Laboratory data

When NpB2 (P6/mmm, 3 atoms per cell, diffraction) is measured, the cell volume is 34.48 Å³, or 11.49 Å³ per atom.